Simulation summary

Ba2YHO3 (P4/nmm) by DFT-r2SCAN -> mean electron mass 0.83 electron masses
GaAl3As2PSb (Pm), (001) biaxial strain, ε = +1% by DFT-HSE06 -> lowest optical phonon at the zone centre (negative if imaginary) 60.94 cm⁻¹
Os/AlN(10-10) Schottky junction by r2SCAN with HSE06 band edges (remark: this method failed its lab check) -> electron barrier 2.98 eV, hole barrier 2.62 eV
CoMn2O6 (C2/m) by r2SCAN+U+rVV10 -> energy above hull 120 meV/atom, density 4.75 g/cm³
ZrSnW3N6 (P-3) by r2SCAN+rVV10 -> net moment 0.00 μB per atom
CeHgSbO (P4/nmm) by DFT-r2SCAN -> hole mass (in the ab plane) 1.1 m_e, hole mass (along c) 3.6 m_e
CrB-type YSi (Cmcm), (111) surface by r2SCAN+rVV10 -> work function 3.68 eV
sylvanite (AgAuTe4) by AM05, Reuss's bound, as under hydrostatic pressure -> bulk modulus 32 GPa [observed: bulk modulus = 41.1 GPa (low-pressure monoclinic P2/c, single crystal, 300 K, high-pressure XRD)]
quaternary Heusler CrFeCoGa (F-43m) by DFT-r2SCAN -> states at the Fermi level per eV per atom of its element (Cr 3d) 0.62, states at the Fermi level per eV per atom of its element (Fe 3d) 0.44, states at the Fermi level per eV per atom of its element (Co 3d) 0.088, states at the Fermi level per eV per atom of its element (Ga 4s) 0.047, states at the Fermi level per eV per atom of its element (Ga 4p) 0.073
Ag2B (Fm-3m) by DFT (LDA) -> density of states within about 0.4 eV of the Fermi level 0.409 states/eV per atom
ZnIn6SbO12 (R-3) by DFT-r2SCAN -> bulk modulus 154 GPa
Y4MnOSe6 (P6_3mc) by r2SCAN and PBEsol+U (remark: signs depend on the cell's orientation) -> piezoelectric stress coefficient (e15) -0.51 C/m², piezoelectric stress coefficient (e31) -0.07 C/m², piezoelectric stress coefficient (e33) -0.17 C/m²
Zr5CoPb3 (P6_3/mcm) by DFT-r2SCAN -> theoretical band gap with spin-orbit coupling 0.00 eV
non-crystalline ZrO2, vacancy on the O site, average over sites, Fermi level at the valence band maximum, referenced to the O2 molecule by DFT-HSE06 (remark: this method failed its lab check; a learned potential made the glass) -> formation energy (charge +2) -2.85 eV, formation energy (charge +1) 1.40 eV, formation energy (charge 0) 5.76 eV, formation energy (charge -1) 10.39 eV
Fe4TeSe3 (Amm2), at 300 K by r2SCAN+rVV10 -> median speed (heat carriers along the best direction) 1.4 km/s, median lifetime (heat carriers along the best direction) 18 ps
L12 NbRh3(100) covered by cubic LuS(100) by r2SCAN+rVV10 -> work of separation 3.34 J/m², shortest distance across 2.54 Å, contact potential -2.56 eV
Y3AsN4 (R3m) by DFT-r2SCAN -> shear modulus 84 GPa, Young's modulus 209 GPa
NbWRhIr (I-4m2) by DFT-r2SCAN (remark: metallic, and in good metals electrons carry most of the heat) -> bulk over shear modulus 2.20, longitudinal sound speed 5.51 km/s, transverse sound speed 2.93 km/s, mean sound speed 3.28 km/s, Debye temperature 394 K, minimum lattice thermal conductivity 1.0 W/(m K)
Cu4Al (C2/m) by DFT-r2SCAN -> volume 11.9 Å³ per atom
BaTi(AsO4)2 (P-3) by DFT-r2SCAN -> volume 14.4 Å³ per atom
InGaB2Sb4 (Amm2) by DFT-HSE06 -> volume 24.3 Å³ per atom
PdC10N2H8I2Cl2 (P-1) by r2SCAN+rVV10 -> field gradient Vzz (N) -4.23 ×10²¹ V/m², field gradient's asymmetry (N) 0.06, quadrupole coupling size (N) 2.09 MHz, highest NQR line (N) 1.60 MHz, field gradient Vzz (I) 116 ×10²¹ V/m², field gradient's asymmetry (I) 0.08
R-3m B(01-12) on P-6m2 InSe(0001) by r2SCAN+rVV10 with HSE06 band edges -> valence offset (film less substrate) 0.53 eV, conduction offset (film less substrate) 1.49 eV
(110) MgTi4Fe2 surface (I4/mmm) by DFT-r2SCAN -> surface energy 1.67 J/m²
InAsTe3 (R3m) by optB86b-vdW -> exfoliation energy 25.5 meV/Å²
MgZrIn6 (P4/mmm) by DFT-r2SCAN -> energy of formation -0.16 eV per atom
Ba2Sr4Bi3O2 (I4/mmm) by r2SCAN+rVV10 -> volume 32.4 Å³ per atom
Pnnm In4Se3(010) on F-43m BeTe(100) by r2SCAN+rVV10 -> work of separation 0.38 J/m², shortest distance across 2.40 Å, interface dipole -1.08 eV
layered LiNbO2(0001)/cubic MgAl2O4(111) heterostructure by r2SCAN+rVV10 with HSE06 band edges -> valence offset (film less substrate) 3.01 eV, conduction offset (film less substrate) -1.90 eV
barium hexafluorostannate (Fm-3m), (001) biaxial strain, ε = -1.6% by PBEsol+D3 -> lowest optical phonon at the zone centre (negative if imaginary) -59.90 cm⁻¹
FeNi6Pd (P4/mmm) by DFT-r2SCAN -> interband ε2 (3 eV) 11, interband ε2 (5 eV) 5.0
rhombohedral KLaS2(10-11) covered by orthorhombic SrCaSn(001) by r2SCAN+rVV10 -> work of separation 0.72 J/m², shortest distance across 2.77 Å, interface dipole 0.58 eV